Crystal & Space group & Theory & Least direct gap by evGW0 [eV] & lab value \\
\hline
orthorhombic zinc germanium dinitride & - & evGW0 from r²SCAN & 3.67 & band gap 3.2 eV (powder, diffuse reflectance at room temperature) \\
cubic yttrium oxide fluoride & F-43m, no. 216 & evGW0 from r²SCAN & 8.86 & YOF (R-3m): band gap 7.2 eV (powder) \\
SiSF$_2$ & Amm2, no. 38 & evGW0 from r²SCAN & 8.77 & - \\